Calculated properties

* PdBe12 in I4/mmm: r2SCAN meta-GGA mean atomic volume 8 Å3/atom
* Mo2Rh3Ni in P-6m2: DFT (PBEsol) mean atomic volume 14 Å3/atom
* Ag4NiZn3 in P4/mmm: r2SCAN meta-GGA mean atomic volume 15 Å3/atom
* ZnTe in F-43m, -1% biaxial strain in the (001) plane: mBEEF mean atomic volume 29 Å3/atom; vs experimental value: unstrained ZnTe (F-43m): volume 28.22 Å³/atom (diffraction)
* B2 FeSi, -1% isotropic strain within the (110) plane: HSE06 hybrid DFT mean atomic volume 10 Å3/atom
* ordered Ba0.8Ca0.2Po in R-3m: r2SCAN+rVV10 mean atomic volume 43 Å3/atom
* Li2WS4 in I-42m: vdW-DF2 mean atomic volume 26 Å3/atom
* Yb3Ir3Ga8 in Immm: r2SCAN meta-GGA mean atomic volume 18 Å3/atom
* BaPrNpO6 in P-31c: r2SCAN meta-GGA mean atomic volume 18 Å3/atom
* Ti6PtIn in Pm-3, P = 1.5 GPa: HSE06 hybrid DFT mean atomic volume 17 Å3/atom
* HfZrTa2Ge2 in I4mm, uniaxially strained by +1% along [110]: MACE-MPA-0 (machine-learned potential) mean atomic volume 19 Å3/atom
* TaPd in P4/nmm: MS-PBEl mean atomic volume 16 Å3/atom
* Tl2SiSe3 in P-1: r2SCAN+rVV10 mean atomic volume 29 Å3/atom
* ZnSe in R3m, +1.5% isotropic strain within the (0001) plane: PET-OMat-S (machine-learned potential) mean atomic volume 24 Å3/atom; vs experimental value: unstrained ZnSe (F-43m): volume 22.76 Å³/atom (diffraction)
* K4AgAuBr10 in P4mm: MS1 mean atomic volume 35 Å3/atom
* La2Au3InGe4 in P-4m2: r2SCAN meta-GGA mean atomic volume 22 Å3/atom
* In3Te2 in P-3m1, NSP calculation: r2SCAN+rVV10 mean atomic volume 32 Å3/atom
* CdSnO2(OH)2 in C2/m: r2SCAN meta-GGA mean atomic volume 11 Å3/atom
* CsBaF3 in R3c: r2SCAN+SOC mean atomic volume 25 Å3/atom
* CaGaSi in Imma: SG4 mean atomic volume 19 Å3/atom
* Sn4SiCGe4 in P1: PET-OMat-S+D3(BJ) (machine-learned potential) mean atomic volume 24 Å3/atom
* AgScSe2 in R3m: r2SCAN meta-GGA mean atomic volume 24 Å3/atom
* CrMnRhSi in F-43m: r2SCAN meta-GGA mean atomic volume 13 Å3/atom
* ordered Sc0.5Al0.5N in R3m, P = 6 GPa: TPSS mean atomic volume 12 Å3/atom
* Tc3P in I-42m: r2SCAN meta-GGA mean atomic volume 14 Å3/atom
* CsLiSO4 in F-43m: HSE06 hybrid DFT mean atomic volume 17 Å3/atom; vs experimental value: CsLiSO4 (Pnma): volume 16.25 Å³/atom (diffraction)
* AuZn2 in Fm-3m: SevenNet-0 (machine-learned potential) mean atomic volume 19 Å3/atom
* BaYb2NiO5 in Immm: r2SCAN+U mean atomic volume 13 Å3/atom; vs experimental value: volume 13.11 Å³/atom (diffraction)
* FeCo4Al in P3m1: r2SCAN+rVV10 mean atomic volume 11 Å3/atom
* ZrTaV4 in F-43m: r2SCAN meta-GGA mean atomic volume 16 Å3/atom
* Tl4NpO5 in I4/m: r2SCAN+U mean atomic volume 19 Å3/atom
* TiCu4Si3 in P4/mmm: r2SCAN meta-GGA mean atomic volume 14 Å3/atom